[DFT (r2SCAN)] (100)-oriented LiY3S4 surface [No. 221]: γ_surf = 0.65 J m-2
[r²SCAN+U+rVV10] CrO(PO4) [No. 2]: electron band mass = 1.60 mₑ
[r²SCAN+U shifted to the HSE06 gap] PbFe2F8 [No. 121]: direct absorption edge (α = 1 μm⁻¹) = 4.24 eV, computed offset of the absorption onset above the band gap = 0.06 eV, direct absorption edge (α = 10 μm⁻¹) = 5.18 eV, absorption coefficient at 589 nm from direct transitions = 0.00 per μm, photovoltaic efficiency limit of a 0.5 μm film from direct optical transitions = 0.0 %
[DFT (r2SCAN)] ScMg2Ga6 [No. 191]: hyperbolic window width = 0.00 eV, mean imaginary part of the interband dielectric function from 800 to 2500 nm = 55
[DFT (r2SCAN)] PdIn on an AlGaAs2(110) substrate: areal energy density of the interface = 0.884 J m-2
[r²SCAN+rVV10 with HSE06 band edges] film of P4/nmm HfSiS(001) on Fm-3m LiCl(100), fit 2 (remark: this method failed a lab check: a barrier's change between two metals on one substrate): n-type barrier height = 4.74 eV, p-type barrier height = 3.15 eV
[a learned potential (on structures that it relaxed and DFT didn't)] TbAgAl2 [No. 63], ion: H, by: interstitial, directions: 1: MLFF-predicted migration energy E_m of H_i along the easiest route = 0.63 eV
[DFT (r2SCAN)] LaIrCuGe2 [I-4m2]: reflectance at 450 nm = 43 %, reflectance at 550 nm = 42 %, reflectance at 633 nm = 43 %, reflectance at 650 nm = 43 %
[DFT (r2SCAN)] Sr2CaAg3Sn4 [No. 115]: reflectance dip wavelength = 410 nm, dip reflectivity R_dip = 43 %
[DFT (LDA)] Ti3Ge [Pm-3m] (remark: doubtful: it includes the strain energy of another functional's geometry): ΔH_f = -0.45 eV atom⁻¹
[r²SCAN+U shifted to the HSE06 gap] LaCoF7 [P21/c]: long-wavelength index of refraction = 1.68, clamped-ion dielectric permittivity ε(∞) = 2.81, real refractive index (589 nm) = 1.72, optical birefringence (λ → ∞) = 0.028, 589 nm birefringence = 0.032, Abbe number V_d = 22
[r²SCAN+rVV10] Fm-3m Mg2Si(110) on R-3m RbLaO2(10-14): ideal work of separation = 0.829 J m-2, smallest cross-interface atomic separation = 1.95 Å, interfacial dipole shift = 2.68 eV
[r²SCAN+rVV10 with HSE06 band edges] Mg2Al2S5 [P-3m1], Be on Al's site, in the growth that favours it most (remark: further charges may be stable): defect formation energy E^f for a mid-gap Fermi level = -0.18 eV
[PBEsol+DMFT at 600 K with a fixed double counting] YRh3B2 [No. 191]: DMFT magnetic-ion character of the band-edge states (lesser of the two edge values, 0 if there is no gap or a broad band defines it) = 0.00 %
[r²SCAN+rVV10 shifted to the HSE06 gap] C24H16CoN10Se2 [No. 2]: direct absorption edge (α = 1 μm⁻¹) = 3.32 eV, computed offset of the absorption onset above the band gap = 0.45 eV, direct absorption edge (α = 10 μm⁻¹) = 3.38 eV, absorption coefficient at 589 nm from direct transitions = 0.00 per μm, photovoltaic efficiency limit of a 0.5 μm film from direct optical transitions = 2.4 %
[DFT (r2SCAN)] Cu3SbS3 [No. 14]: ΔE_hull = 44 meV/atom, cohesion energy = 3.56 eV atom⁻¹, crystallographic density D_x = 5.09 g cm⁻³, formation enthalpy with spin-orbit coupling = -0.262 eV atom⁻¹ [experiment: density = 5.1 g/cm³ (skinnerite, calculated from X-ray cell), formation enthalpy = -219 kJ/mol (powder, 298 K, EMF with a Cu+ solid electrolyte)]